{"formula": "Ba9Nb10O30", "sg": "P-1", "xc": "r²SCAN", "atomic volume [Å3/atom]": 14}
{"formula": "tetragonal Sn₄Ta₄TeSe₃", "sg": "I4mm", "xc": "r2SCAN+D3(BJ)", "atomic volume [Å3/atom]": 23}
{"formula": "CoPt12Zn3", "sg": "P4/mmm", "xc": "r²SCAN", "atomic volume [Å3/atom]": 15}
{"formula": "K2Sn2Se5", "sg": "C2/c", "xc": "r2SCAN+rVV10", "atomic volume [Å3/atom]": 30}
{"formula": "rhombohedral Y₄MgRu₂Cu", "sg": "R3̄m", "xc": "r²SCAN", "atomic volume [Å3/atom]": 21}
{"formula": "wurtz-stannite MgCu₂SiS₄", "case": "+0.5% biaxial strain in the (001) plane", "xc": "r²SCAN", "atomic volume [Å3/atom]": 19, "measured": "unstrained MgCu2SiS4 (Pmn21): volume = 18.83 Å³/atom (293 K, diffraction)"}
{"formula": "orthorhombic Zn₃STe₂", "sg": "Cmc2₁", "xc": "PET-OMAD-S (machine-learned potential)", "atomic volume [Å3/atom]": 25}
{"formula": "FeCoPt2Ni2", "sg": "P-6m2", "case": "at 4 GPa", "xc": "GGA-PBEsol", "atomic volume [Å3/atom]": 12}
{"formula": "monoclinic SnGeO₄", "sg": "Cm", "xc": "optPBE-vdW", "atomic volume [Å3/atom]": 13}
{"formula": "Zn2C", "sg": "Pn-3m", "case": "no spin", "xc": "r²SCAN", "atomic volume [Å3/atom]": 15}
{"formula": "Ag2SiSeTe2", "sg": "Cmc21", "xc": "GGA-PBEsol", "atomic volume [Å3/atom]": 27}
{"formula": "tetragonal Sn₂GeO₆", "sg": "P4₂/mnm", "xc": "r²SCAN", "atomic volume [Å3/atom]": 11}